Simulation summary

With r²SCAN, we obtain for Mg3Rh5Si6 (Pmmn) an E_f of -0.63 eV/atom.
With SevenNet-0 (machine-learned potential), we obtain for SrCaTi2O6 (Pmn21) an E_f of -3.18 eV/atom.
With r²SCAN, we obtain for MnZn6 (R-3m) an E_f of -0.04 eV/atom.
With PBEsol, we obtain for Ti6C3N2 (C2/m) an E_f of -1.35 eV/atom.
With r²SCAN, we obtain for Ga2Si (P2/c) an E_f of 0.03 eV/atom.
With r2SCAN+rVV10, we obtain for C4H12F6N10Si (P-1) an E_f of -0.91 eV/atom.
With r²SCAN, we obtain for Sr2CrWO6 (I4/m) an E_f of -2.82 eV/atom.
With r²SCAN, we obtain for Co16Pt13 (I-43m) an E_f of -0.05 eV/atom.
Calculations on BiAlTeO6 (Pna21) with r²SCAN yield an E_f of -1.79 eV/atom.
Calculations on ScPt6Zn (P4/mmm) with PET-OMat-S (machine-learned potential) yield an E_f of -0.70 eV/atom.
Calculations on ZnPbF6 (R-3) with r²SCAN yield an E_f of -2.29 eV/atom.
Calculations on Fe2GaAl2Te2 (P-3m1) with r²SCAN yield an E_f of -0.28 eV/atom.
Calculations on HfNbTi2C4 (Pmm2) with PBEsol yield an E_f of -0.87 eV/atom.
Calculations on HfSnO4 (Pmmm) with PBEsol yield an E_f of -2.62 eV/atom.
With r²SCAN, we obtain for spinel CdGa2O4 an E_f of -1.86 eV/atom. Experiment gives CdGa2O4 (Fd-3m) a formation enthalpy of -1356 kJ/mol (298 K, Kubaschewski's thermochemical tables).
With r²SCAN, we obtain for La3Pd7Ga4 (C2/m) an E_f of -0.86 eV/atom.
Calculations on Ge3N4 (Cm) with r²SCAN yield an E_f of 0.30 eV/atom. In the lab, Ge3N4 (phase not stated) shows a formation enthalpy of -15.1 kcal/mol (298 K).
With r²SCAN, we obtain for Hf2Co2Ni5 (C2/m) an E_f of -0.36 eV/atom.
Calculations on MgSnSe (P-3m1) with r2SCAN+rVV10 yield an E_f of -0.91 eV/atom.
With PET-OMat-S (machine-learned potential), we obtain for PbCd2HgSe4 (Ama2) an E_f of -0.44 eV/atom.
Calculations on Ga4Al4AsSb7 (Cm) with PBEsol yield an E_f of -0.14 eV/atom.
With r²SCAN, we obtain for ScB (Pmmm) an E_f of -0.59 eV/atom.
Calculations on LiTl2SrBr5 (Cmc21) with r2SCAN+rVV10 yield an E_f of -1.60 eV/atom.
With HSE06, we obtain for Ca3Mg (Pm-3m) an E_f of 0.00 eV/atom.